Computed values

formula & space group & theory & remark & formation energy [eV per atom] & expt. \\
\hline
Ba3O & P63/mcm & DFT (r2SCAN) & - & -1.32 & - \\
Sn2Y & #141 & GAM & doubtful: it relaxed to a cell whose proportions differ from the given one's by over 8% & -0.09 & Sn2Y (Cmcm): formation enthalpy = -195 kJ/mol (at room temperature, by calorimetry) \\
C14H10O4N2 & #2 & r²SCAN+rVV10 & - & -0.24 & - \\
K5Pt2Au(HSO3)2(SO3)2Cl4 & P1 & DFT (r2SCAN) & - & -1.45 & - \\
MoO8Sr2W & #82 & DFT (r2SCAN) & - & -2.85 & - \\
Be2Bi4PbSn & #82 & DFT (r2SCAN) & - & 0.18 & - \\
lanthanum sesquiselenide (La2Se3) & #62 & hybrid DFT (HSE06) & - & -2.30 & La2Se3 (I-43d): formation enthalpy = -933.5 kJ/mol \\
Al2GaP3 & #31 & PET-OMat-S (machine-learned potential) & - & -0.56 & - \\
SSe3Ti2 & #6 & r²SCAN+rVV10 & - & -1.36 & - \\
Co2Si3Ta & #115 & DFT (r2SCAN) & - & -0.40 & - \\
BiO3Tl & #161 & DFT (r2SCAN) & - & -1.00 & - \\
chromium diboride (CrB2) & #166 & DFT (r2SCAN) & doubtful: it includes the strain energy of another functional's geometry & -0.32 & CrB2 (C32, hexagonal, P6/mmm): formation enthalpy = -31 kcal/mol \\
VRhGe & Pnma & DFT (r2SCAN) & - & -0.53 & - \\
In2B2P3Sb & R3m & DFT (PBEsol) & - & 0.14 & - \\
In3Ta5 & #65 & PET-OMat-S (machine-learned potential) & - & 0.15 & - \\
potassium ozonide (KO3) & #140 & DFT (r2SCAN) & - & -0.67 & formation enthalpy = -62.2 kcal/mol (298 K) \\
Cu2SSe3SiSr & #1 & MACE-MPA-0 (machine-learned potential) & - & -0.77 & - \\
Bi2Po2S & #166 & r²SCAN+rVV10 & - & -0.27 & - \\
Bi2HgK4 & #166 & r²SCAN+rVV10 & - & -0.47 & - \\
Ca2GdO6Ta & #14 & DFT (r2SCAN) & - & -3.43 & - \\